GW (G0W0@r2SCAN) predicts that silver orthosilicate (Ag₄SiO₄) (P4₂/n, no. 86) has a calculated smallest valence-to-conduction band separation at the same k-point of 2.61 eV, a quasiparticle renormalization factor Z at the VBM of 0.74, a renormalisation factor Z at the conduction-band minimum of 0.77, a calculated band gap with SOC of 2.00 eV and a calculated lowest direct energy gap with spin–orbit effects of 2.56 eV.
PBEsol+DMFT gives LiTiRhPb (F-43m, no. 216) (+0.5% uniaxial deformation along [001]) a calculated E_g of 0.88 eV.
r2SCAN gives TiCo₄Si₂ (P4₂/mnm, no. 136) an enthalpy of formation of -0.38 eV/atom.
r2SCAN predicts that the Mn₃GeC (101) surface (I4/mcm, no. 140) (terminated by a half layer of C, with Mn beneath) has a work function of 4.53 eV.
r2SCAN gives NaHgSe (C2/m) an ε_s of 10.0.
LDA predicts that digallium pentatelluride (Ga₂Te₅) (Cmc2₁, no. 36) has a calculated lowest direct bandgap of 0.735 eV. As measured, Ga2Te5 (I4/m) has a smallest direct gap of 1.36 eV (film, optical absorption corrected for scattering).
r2SCAN gives MnCo₂ZnN (P4/mmm, no. 123) an incompressibility of 178 GPa.
r2SCAN predicts that CaMg₄Pd₅ (P4/mmm, no. 123) has an absorption cross section per particle volume (C_abs/V) for a small sphere immersed in water, 400 to 700 nm of 31 μm²/μm³ and an absorption cross section per particle volume (C_abs/V) for a small sphere immersed in water, 700 to 1350 nm of 3.7 μm²/μm³.
r2SCAN gives ScCr2GeS6 (R3) a saturation magnetic polarisation J_s of 0.33 T and a spin polarization P at the Fermi energy of 49 %.
r2SCAN+rVV10 gives hexagonal Nb₃Te₄(10-10) deposited on loellingite FeAs₂(010) (remark: this method failed a lab check: work of separation) a work per unit area to separate the interface into two free surfaces of 1.02 J/m^2.
r2SCAN gives MoPd2 (Immm) a closest Pd–Pd contact distance of 2.72 angstrom and a closest Mo–Mo contact distance of 2.74 angstrom.
r2SCAN gives Ca₃Y₂Sb₃O₁₄ (C2/m, no. 12) a calculated band gap with SOC of 0.00 eV.
r2SCAN+U and HSE06 gives CuCr₄TiSe₈ (F-43m, no. 216) an ε_s of 16.1.
r2SCAN predicts that Mg₄PtSn₃ (P4/mmm, no. 123) has an absorption cross section per particle volume (C_abs/V) for a small sphere immersed in water, 400 to 700 nm of 14 μm²/μm³ and an absorption cross section per particle volume (C_abs/V) for a small sphere immersed in water, 700 to 1350 nm of 1.4 μm²/μm³.
r2SCAN gives MgPd₃Au₂ (P-62m, no. 189) a Pd quadrupolar coupling magnitude of 18.2 MHz and a highest NQR transition frequency for Pd of 5.41 MHz.
r2SCAN gives Zr8Sn2Sb (C2/m) an absorption cross section per particle volume (C_abs/V) for a small sphere immersed in water, 400 to 700 nm of 14 μm²/μm³ and an absorption cross section per particle volume (C_abs/V) for a small sphere immersed in water, 700 to 1350 nm of 4.5 μm²/μm³.